Calculated properties

Within r²SCAN, Ca2Cu5N3 (P1) is found to have a volume per atom of 13.1 Å3/atom.
Co2CuAl (Fmmm) was studied in HISS (remark: doubtful: the cell isn't fully relaxed), where its volume per atom equals 12.6 Å3/atom.
Within r²SCAN, La2TiPt3Ge4 (P-4m2) is found to have a volume per atom of 19.7 Å3/atom.
Ba3MgTaNbO9 (P3m1) was studied in r²SCAN, where its volume per atom equals 13.7 Å3/atom.
BaCaPtGa (R3m) was studied in r2SCAN+SOC, where its volume per atom equals 33.4 Å3/atom.
Within r²SCAN, MgIr6Al5 (Immm) is found to have a volume per atom of 13.5 Å3/atom.
Within LDA, CaRuO3 (P6322) is found to have a volume per atom of 12.7 Å3/atom. Experimentally, CaRuO3 (Pnma) has a volume of 11.29 Å³/atom (diffraction).
Within r²SCAN, AgAs (P212121) is found to have a volume per atom of 20.5 Å3/atom.
Within r2SCAN+rVV10, BaRuGe (P4/nmm) is found to have a volume per atom of 25.2 Å3/atom.
rocksalt indium phosphide was studied in HSE06, where its volume per atom equals 20.5 Å3/atom. In experiments on InP (F-43m), the volume is 25.27 Å³/atom (diffraction).
Within r²SCAN, Y3N (P3m1) is found to have a volume per atom of 23.7 Å3/atom.
Zr8Ni3Ag (P4/mmm) was studied in r²SCAN, where its volume per atom equals 19.2 Å3/atom.
Mg3Al4O9 (Cmm2) was studied in HSE06, where its volume per atom equals 11.1 Å3/atom.
Mg2Hf2GeO8 (C2) was studied in GGA-PBEsol, where its volume per atom equals 11.9 Å3/atom.
Within MACE-MPA-0 (machine-learned potential), BaAl2ZrO6 (P21/c) is found to have a volume per atom of 14.3 Å3/atom.
Within GFN1-xTB (tight binding), In3Al2P5 (I-4m2) is found to have a volume per atom of 24.4 Å3/atom.
Within r2SCAN+rVV10, C12H8AgN3O5 (P-1) is found to have a volume per atom of 9.6 Å3/atom.
Within r²SCAN, SrOs2Si2 (I4/mmm) is found to have a volume per atom of 18.2 Å3/atom.
TiTeHI (R3m) was studied in HSE06+D3, where its volume per atom equals 20.4 Å3/atom.
Ba4ZnO (Immm) was studied in r²SCAN, where its volume per atom equals 36.9 Å3/atom.
Within r²SCAN, CaCu3Co4O12 (Im-3) is found to have a volume per atom of 8.8 Å3/atom.
BaTm2O4 (Cmcm) was studied in r²SCAN, where its volume per atom equals 15.1 Å3/atom.
Sr2PtSn6 (Amm2) was studied in r²SCAN, where its volume per atom equals 29.0 Å3/atom.
LaRh2Pd4 (I4/mmm) was studied in r2SCAN-L, where its volume per atom equals 17.4 Å3/atom.
Ba2Fe2Si2C (C2/m) was studied in r²SCAN, where its volume per atom equals 21.6 Å3/atom.
HfZr2NiPd3As4 (Pm) was studied in r²SCAN, where its volume per atom equals 17.7 Å3/atom.
Within GGA-PBEsol, RbNaDy2O4 (P63/mmc) is found to have a volume per atom of 15.2 Å3/atom.
Within HSE06+D3, zincblende GeSi is found to have a volume per atom of 20.7 Å3/atom.
Within r²SCAN, Ac3Mg2VO9 (P-3m1) is found to have a volume per atom of 12.4 Å3/atom.
WPd4 (R-3m) was studied in r2SCAN+SOC, where its volume per atom equals 15.1 Å3/atom.
Ca2Ga2Se2S3 (P-3m1) was studied in vdW-DF-cx, where its volume per atom equals 23.9 Å3/atom.
Within r²SCAN, Ca3Cu8Zn (R3m) is found to have a volume per atom of 15.8 Å3/atom.